Calculated properties

Crystal & Symmetry & Case & measured & Theory & Remark & Result \\
\hline
Mn1 O14 P4 V1 & P1, no. 1 & - & - & r²SCAN+U and HSE06 & signs depend on the cell's orientation & piezoelectric stress constant (e31) -0.22 C m⁻²; piezoelectric stress constant (e32) -0.09 C m⁻²; piezoelectric stress constant (e33) -0.06 C m⁻²; piezoelectric stress constant (e34) 0.01 C m⁻²; piezoelectric stress constant (e35) 0.09 C m⁻²; piezoelectric stress constant (e36) -0.02 C m⁻² \\
intermetallic MnIrCuGa & F-43m, no. 216 & - & - & r²SCAN & - & number of 4s electrons per gallium atom in filled states 1.2; centroid of the occupied Ga 4s PDOS (EF = 0) -7.76 eV; number of 4p electrons per gallium atom in filled states 2.7; centroid of the occupied Ga 4p PDOS (EF = 0) -4.29 eV \\
MnRh5Cu2 & I4/mmm & - & - & HSE & - & near-Fermi-level density of states (DOS, window half-width ≈ 0.4 eV) 0.703 states/eV per atom; spin polarization near EF 26.21 %; highest spin moment of any atom 4.206 μ_B \\
rubidium chromium uranium oxide (RbCrUO6) & P21/c, no. 14 & - & - & r²SCAN+U & - & mean Bader atomic volume of rubidium 26.9 Å3; mean Bader atomic volume of chromium 7.1 Å3; mean Bader atomic volume of uranium 14.2 Å3; mean Bader atomic volume of oxygen 16.3 Å3 \\
Al2 S1 Se3 Zn1 & P1, no. 1 & negative charge carriers (e⁻) & - & HSE06 + SOC & - & peak relaxation-time-normalized power factor at room temperature with S at least 100 μV K⁻¹ in absolute value 2.0 ×10¹⁰ W/(m K² s); peak relaxation-time-normalized power factor at 600 K with S at least 100 μV K⁻¹ in absolute value 16 ×10¹⁰ W/(m K² s) \\
TaNb2Mo3 & P4/mmm & V substituting for Nb, 1 in 8 & - & GGA-PBEsol & - & near-Fermi-level density of states (DOS, window half-width ≈ 0.4 eV) 0.719 states/eV per atom \\
cubic NiAl(111)/rhombohedral Al2O3(0001) & - & - & - & r²SCAN+rVV10 & this method failed a lab check: work of separation & interfacial work of separation 1.60 J m⁻² \\
ZrOTe & P4/nmm & Cl on O's site & - & HSE & further charges may be stable & donor level (+1/0) above Ev 1.25 eV; donor level (+1/0) below Ec 0.04 eV \\
tetragonal perovskite PbVO3 & - & 600 K & - & r²SCAN+U & - & lattice thermal conductivity (κl) along [100] 6.0 W m-1 K-1; κ_lat (b axis) 6.0 W m-1 K-1; c-axis phonon thermal conductivity kph 3.5 W m-1 K-1 \\
lithium thallium chloride (Li2TlCl3) & - & film with its surfaces parallel to the (010) planes, around 8 Å in thickness, indices relative to the ordered structure's axes, outermost Tl exchanged for Cs & - & optB88-vdW & - & calculated lowest direct band-gap energy E_dir 4.207 eV \\
strontium gold tin selenide (SrAu2SnSe4) & I222, no. 23 & Al dopant on a Sn site, under the most favorable growth conditions for the defect & - & r²SCAN+rVV10 with HSE06 band edges & - & charge-state 0 formation energy (EF at the VB maximum) 0.40 eV; charge-state -1 formation energy (EF at the VB maximum) 0.44 eV \\
CaSiSeO6 & P312 & on the lattice of CaGeSeO6 & - & SevenNet-0 (machine-learned potential) & without LO-TO splitting & highest Γ-point phonon frequency 736 cm-1 \\
Ag2HgGeTe4 & I-4 & (112) surface, ending in 3 Te over Ag2HgGe, from the bulk band edges & - & HSE & - & E_vac − E_VBM 5.51 eV \\
C12H11ClN2O3 & P21, no. 4 & - & - & r²SCAN+rVV10 & - & formation energy per atom -0.20 eV/atom \\
intermetallic MgAg4Ga3 & C2/m, no. 12 & - & - & r²SCAN & - & imaginary part of the interband dielectric function at 0.5 eV 122; imaginary part of the interband dielectric function at 0.75 eV 69; imaginary part of the interband dielectric function at 1 eV 51; imaginary part of the interband dielectric function at 1.25 eV 35; imaginary part of the interband dielectric function at 1.5 eV 24; imaginary part of the interband dielectric function at 2 eV 16 \\
Bi2Al4O9 & Pbam & at 300 K & - & r²SCAN & - & κ_lat 8.8 W m-1 K-1; lattice thermal conductivity without isotope scattering 8.8 W m-1 K-1; κph with boundary scattering for 100 nm grains 4.8 W m-1 K-1; lattice heat diffusivity 3.6 mm²/s; volumetric specific heat at constant volume 2.44 MJ/(m³ K); anharmonic phonon linewidth as a percentage of phonon frequency (weighted by heat capacity) 1.2 \\
Ca2 Ge1 Se4 & Ama2, no. 40 & - & - & GGA-PBEsol & - & Voigt–Reuss–Hill shear modulus 16.18 GPa; modulus of elasticity (Hill average) 42.08 GPa; ν (Hill average) 0.300; speed of sound (longitudinal, polycrystalline) 3.608 km s⁻¹; transverse elastic wave velocity in the polycrystal 1.929 km s⁻¹ \\
intermetallic Hf2Zn3Ga & Fmmm, no. 69 & - & - & r²SCAN & - & ρλ figure of merit along the worst transport axis 18.7 ×10⁻¹⁶ Ω m² \\
yttrium tungsten nitride (YWN3) & P21/m, no. 11 & Mn dopant on a W site & - & HSE & - & triple acceptor level (−2/−3) above Ev 2.16 eV; triple acceptor level (−2/−3) below Ec 0.23 eV \\
magnesium palladium antimonide (MgPd5Sb) & P4/mmm, no. 123 & - & - & r²SCAN & metallic, and in good metals electrons carry most of the heat & bulk-to-shear modulus ratio 2.72; longitudinal speed of sound 4.67 km s⁻¹; speed of sound (transverse waves) 2.32 km s⁻¹; mean sound velocity vm 2.61 km s⁻¹; θD 303 K; minimum lattice thermal conductivity 0.79 W m-1 K-1 \\
zirconium tin carbide (Zr6Sn3C4) & P63/mmc, no. 194 & - & - & r²SCAN & - & G 93 GPa; tensile modulus 229 GPa \\
intermetallic Rh4ZnGa3 & R-3m, no. 166 & - & - & r²SCAN & - & number of 4p electrons per gallium atom in filled states 2.1; centroid of the occupied Ga 4p PDOS (EF = 0) -4.51 eV \\
lead hafnium bromide (PbHfBr6) & C2/m, no. 12 & - & - & r²SCAN+rVV10 & - & CBM effective mass 1.40 mₑ \\
iron monoaluminide (FeAl) & Imma, no. 74 & - & FeAl (Pm-3m): ordered moment = 0 μB (for Fe) & r²SCAN & - & near-Fermi-level density of states (DOS, window half-width ≈ 0.4 eV) 0.613 states/eV per atom; spin polarization near EF -54.39 %; highest spin moment of any atom 2.275 μ_B \\
barium strontium magnesium phosphide (BaSrMgP2) & Cmc21, no. 36 & - & - & HSE06 + SOC & - & intrinsic Seebeck coefficient along the a axis at 900 K -610 μV/K; Seebeck coefficient Sb of the undoped material at 900 K -324 μV/K \\
barium cobalt platinum nitride (Ba2CoPtN) & P4/mmm, no. 123 & - & - & r²SCAN & not the ground state; doubtful & K0 73 GPa \\
γ-GeSe & P63mc & - & - & r²SCAN + SOC & The undoped crystal's own electrons and holes change the coefficient by 10 μV/K or more up to 10¹⁹ per cm³ at 300 K, up to 10²⁰ at 600 K and up to 10²⁰ at 900 K, and the second set's often at heavier doping and lower temperature too. Those values, of which some even have their sign reversed, hang on the gap, and on giving electrons and holes the same relaxation time. r2SCAN usually makes a gap too narrow. HSE06 gives these bands a gap of 0.21 eV & intrinsic electron or hole concentration at room temperature 4e+18 per cm³; intrinsic electron or hole concentration at 600 K 2.4e+19 per cm³; intrinsic electron or hole concentration at 900 K 5.5e+19 per cm³ \\
intermetallic Ta5CrRu4 & P4/mmm, no. 123 & - & - & r²SCAN & - & shortest Ta–Cr bond length 2.64 Å; shortest Ta–Ru bond length 2.65 Å \\
LaPt4Al3 & R-3m & Sn substituting for Al (8-fold site), 1 in 21 & - & optB86b-vdW & - & near-Fermi-level density of states (DOS, window half-width ≈ 0.4 eV) 0.308 states/eV per atom \\
intermetallic Ca2AgAu7 & P-4m2, no. 115 & - & - & r²SCAN & - & hyperbolic bandwidth 0.00 eV; average interband ε₂ between 800 and 2500 nm 28 \\
C15H20O3 & P-1, no. 2 & - & - & r²SCAN+rVV10 & - & hole effective mass mh* at 8° from the b* axis 3.3 mₑ; effective hole mass parallel to a 15 mₑ \\
Ce2Mn3Cu9P7 & P-6 & - & - & r²SCAN & - & intraband plasma frequency 0.98 eV; root mean square (RMS) electron velocity on the Fermi surface 2.55 ×10⁵ m/s; ρ0λ product 137 ×10⁻¹⁶ Ω m²; minimum plasma energy ħω_p 0.68 eV; max. plasma freq. 1.40 eV; resistivity × MFP along the best axis 70.1 ×10⁻¹⁶ Ω m² \\